Computed values

compound & space group & case & functional & remark & result & expt. \\
\hline
Ti4IrRh & #123 & - & DFT-PBEsol & - & cell volume per atom 15 Å³ per atom & - \\
Cmc21 WP2(010) on Pnma Zr3N4(101) & - & - & r2SCAN+rVV10 with HSE06 band edges & this method failed a lab check: a barrier's change between two metals on one substrate & n-type Schottky barrier 0.97 eV; p-type Schottky barrier 0.98 eV & - \\
TeSeO4 & #9 & Nb-on-Te substitution & DD-RSH-CAM & - & (+1/0) donor level above the valence band 3.16 eV; (+1/0) donor level below the conduction band 2.08 eV; (0/-3) transition level above the valence band 3.54 eV; (0/-3) transition level below the conduction band 1.70 eV & - \\
ordered Mg0.5Zn0.5O & #160 & -3% [11-20] uniaxial strain & SCAN & - & theoretical smallest direct gap 2.091 eV & Mg0.5Zn0.5O (alloy, P63mc): band gap = 4.5 eV (film) \\
RhPd4Al5 & #123 & - & DFT-r2SCAN & - & bare conduction-electron plasma energy Ep 6.74 eV; minimum Drude plasma frequency over polarization directions 6.63 eV; ħω of the lowest plasmon 18.96 eV; plasmonic quality factor −ε1/ε2 at 633 nm 1.8; solar energy absorption of an opaque layer 30 %; visible light transmittance of a 10 nm film 64 % & - \\
Th3Si2 & #127 & - & DFT-r2SCAN & - & product of resistivity and electron mean free path along the least favourable axis 27.2 ×10⁻¹⁶ Ω m² & - \\
IrBi2 & #14 & - & r2SCAN+rVV10 & - & mean Bader basin volume V_Bader of Ir 22.5 Å^3; mean Bader basin volume V_Bader of Bi 25.8 Å^3 & - \\
Ca4NiO6 & #167 & N-on-O substitution & r2SCAN with HSE06 band edges & - & FWHM at room temperature of the luminescence from hole capture by a centre of charge -1 0.45 eV & - \\
Al4CO4 & #36 & - & DFT-r2SCAN & signs depend on the cell's orientation & e15 coefficient -0.29 C/m²; e24 coefficient 0.20 C/m²; e31 coefficient -0.50 C/m²; e32 coefficient -0.03 C/m²; e33 coefficient -0.09 C/m² & - \\
Nb3N2 & #167 & - & DFT (LDA) & - & electronic DOS in a window of about ±0.2 eV centered on the Fermi energy 0.518 states/eV per atom & - \\
half-Heusler NiMnSb & F-43m & - & DFT (LDA) & - & electronic DOS in a window of about ±0.2 eV centered on the Fermi energy 0.259 states/eV per atom; ⟨vF⟩ 7.734 10⁵ m/s; DOS spin polarization near EF 82.72 %; max. atomic spin moment ms 3.694 Bohr magnetons & ordered moment = 3.85 μB (half-Heusler, for Mn, spin moment only, XMCD sum rules) \\
ordered BeI1.5Cl0.5 & #8 & - & r2SCAN+rVV10 & - & distance to the convex hull 29 meV per atom; cohesive energy Ec 3.13 eV atom⁻¹; mass per unit volume 3.73 g/cc; energy of formation including the spin-orbit interaction -0.871 eV atom⁻¹ & - \\
Nb2Mo2V3CrC4 & #107 & - & DFT-r2SCAN & - & heat of formation -0.3 eV atom⁻¹ & - \\
ordered Hf0.25Ti0.75O2 & #166 & - & DSH & - & theoretical smallest direct gap 3.731 eV & - \\
Nb5Si & #65 & - & DFT-r2SCAN & - & density of states at the Fermi level 0.72 per eV per atom & - \\
Si3BN5 & #143 & - & DFT-r2SCAN & - & theoretical min. direct gap 4.05 eV & - \\